[PBE0] Cs2MgCl4 (I4/mmm): volume = 31.8 Å³ per atom; vs lab value: Cs2MgCl4 (Pnma): volume = 34.72 Å³/atom (diffraction)